{"compound": "B4O5F2", "space_group": "Pnma, orthorhombic", "method": "r2SCAN", "ion-clamped dielectric constant (r²SCAN)": 2.43}
{"compound": "cubic NbC", "method": "LDA", "density of states N(E) averaged over approximately E_F ± 0.2 eV [states/eV per atom]": 0.360, "mean Fermi velocity ⟨v_F⟩ [10⁵ m/s]": 8.200, "Drude plasma energy ħω_p averaged over directions [eV]": 7.556, "direction-averaged ρλ [10⁻¹⁶ Ω m²]": 7.084}
{"compound": "arsenopyrite-type FeSbS", "method": "Boltzmann equation in r²SCAN", "r²SCAN-calculated mean κ_ph at room temperature [W/m-K]": 16.5}
{"compound": "KHgSb", "space_group": "P63/mmc", "method": "r²SCAN+rVV10", "plasmonic quality factor −ε_1/ε_2 at 633 nm": 0.00, "reflectance at 633 nm [%]": 34, "visible light transmittance of a film 10 nm thick [%]": 31, "ΔR between polarizations at 633 nm [points]": 13, "mean interband contribution to Im ε between 800 and 2500 nm": 8.3, "average C_abs/V of a small sphere in water (λ = 700–1350 nm) [μm² per μm³]": 3.1}
{"compound": "AlB2-type HfB2", "system": "10 GPa", "method": "r2SCAN", "electrical resistivity at 300 K [micro-ohm cm]": 4, "measured": "HfB2 (P6/mmm) at ambient pressure: resistivity 10 μΩ cm"}
{"compound": "PTeO4F", "space_group": "Ima2, orthorhombic", "method": "r²SCAN+rVV10", "net spin moment [Bohr magnetons per atom]": 0.0}
{"compound": "ScInN2", "space_group": "P4/mmm", "system": "+2.4% shear strain between [001] and [110]", "method": "r2SCAN", "strain energy per atom [meV atom⁻¹]": 3.113, "τ_shear [GPa]": 3.380}
{"compound": "WSi3C4", "space_group": "P3m1, trigonal", "method": "PBEsol", "softest optical mode frequency at q = 0 (negative if unstable) [cm-1]": 95.23}
{"compound": "ScAuGe", "space_group": "P63mc", "system": "(10-10) surface, 3.7 Å film", "method": "PBEsol", "mean nearest-neighbor separation [Å]": 2.631, "geometric slab thickness excluding atomic radii [Å]": 2.409, "minimum nearest-neighbour distance [Å]": 2.510}
{"compound": "LaAl2As2", "space_group": "P-3m1, trigonal", "method": "PBEsol", "c-axis resistivity scaling figure of merit (ρ_0λ) [10⁻¹⁶ Ω m²]": 17.76}
{"compound": "NbPd", "space_group": "P4/mmm", "method": "r²SCAN with the coupling to phonons", "γ (r2SCAN) [mJ/(mol K²)]": 5.92}
{"compound": "CuInSi2As4", "space_group": "P-42m, tetragonal", "method": "HSE06", "calculated lowest direct bandgap [eV]": 0.45, "crystal density [g/cc]": 4.95}
{"compound": "Sr2BiCl", "space_group": "R-3m, rhombohedral", "method": "r²SCAN+rVV10", "crystal density [g/cc]": 5.03, "energy relative to the most stable decomposition products [meV atom⁻¹]": 135, "cohesive energy [eV per atom]": 3.66}
{"compound": "cubic AlSb", "system": "4 GPa", "method": "PBEsol", "Hill-averaged Poisson ratio": 0.322, "aggregate compressional wave velocity V_P [km/s]": 4.924, "v_t (polycrystal) [km/s]": 2.522, "Debye temperature from elastic constants [K]": 278.6, "measured": "AlSb (F-43m) at ambient pressure: Poisson's ratio 0.268 (isotropic average of measured elastic constants), longitudinal speed of sound 4.85 km/s (298 K), transverse speed of sound 2.84 km/s; AlSb (zincblende, F-43m) at ambient pressure: Debye temperature 292 K (300 K)"}
{"compound": "MgCdZnTe3", "space_group": "P3m1, trigonal", "method": "HSE06@PBE", "calculated lowest direct bandgap [eV]": 1.806}
{"compound": "cubic perovskite SrCrO3", "method": "r²SCAN+U", "ΔE_f [eV per atom]": -2.6}
{"compound": "YCl3", "space_group": "C2/m, monoclinic", "system": "isolated sheet, 2 layers thick", "method": "r²SCAN+D3(BJ)", "cleavage energy E_cl [J/m²]": 0.2}
{"compound": "Ag3Ta3O6(BO3)2", "space_group": "P-62m, hexagonal", "method": "r2SCAN", "electronic contribution to the dielectric constant": 4.58, "lowest optical phonon frequency [cm-1]": -60, "ω_max(Γ) with LO–TO splitting [cm-1]": 1424}
{"compound": "ordered CsHgI2.5Br0.5", "space_group": "C2, monoclinic", "system": "spin polarisation off", "method": "r2SCAN", "crystal density [g/cc]": 4.09, "cohesive energy [eV per atom]": 1.95}
{"compound": "WC-type NbN", "method": "PBEsol", "density of states N(E) averaged over approximately E_F ± 0.2 eV [states/eV per atom]": 0.118, "Drude plasma energy ħω_p averaged over directions [eV]": 1.660, "unscreened plasma energy in the basal plane [eV]": 1.778, "direction-averaged ρλ [10⁻¹⁶ Ω m²]": 57.06, "basal-plane ρλ [10⁻¹⁶ Ω m²]": 50.56, "c-axis resistivity scaling figure of merit (ρ_0λ) [10⁻¹⁶ Ω m²]": 76.81, "measured": "NbN (Fm-3m): plasma energy 9.15 eV (film, Drude-Lorentz fit to a published dielectric function), plasma energy 10.6 eV (film, ellipsometry)"}
{"compound": "SnHfS2Se2", "system": "sheet", "method": "HSE06", "calculated band-gap energy [eV]": 0.2}
{"compound": "RhBi2", "space_group": "P21/c", "method": "r2SCAN", "hyperbolic bandwidth [eV]": 0.00, "metric chroma (C*)": 2, "lightness in CIE L*a*b* colour space": 80, "CIELAB red–green component": 0.00, "CIELAB yellow-blue coordinate b*": -2, "lowest plasma energy ħω_p over all polarisations [eV]": 1.40}
{"compound": "LaCuZnP2", "space_group": "P3m1, trigonal", "method": "r2SCAN", "ΔE_f [eV per atom]": -0.9}
{"compound": "TaRuRhTi", "space_group": "P4mm, tetragonal", "method": "PBEsol", "softest optical mode frequency at q = 0 (negative if unstable) [cm-1]": 103.5}